Computed values

TiO2 (Ibam) by r²SCAN → cell volume per atom 17.7 Å³ per atom; vs experiment: TiO2 (P42/mnm): volume = 10.39 Å³/atom (diffraction)